formula	symmetry	case	method	result	lab value
InBr	Cmcm	-	PBE+D3	lattice constant a 4.513 angstrom; b-axis lattice constant 12.220 angstrom; unit-cell edge length c 4.576 angstrom	a = 4.46, b = 12.39, c = 4.73 Å (diffraction, on the paper's own axes)
SbNS2Cl6	Immm, #71	pressurized to 2 GPa	HSE06+D3	lattice constant a 6.877 angstrom; b-axis lattice constant 7.741 angstrom; unit-cell edge length c 8.960 angstrom; ρ 2.873 g/cm³; average nearest-neighbor distance 2.097 angstrom; shortest Sb–neighbor distance in the first coordination shell 2.351 angstrom	SbNS2Cl6 (Immm): a = 7.07, b = 7.976, c = 9.299 Å (diffraction, on the paper's own axes)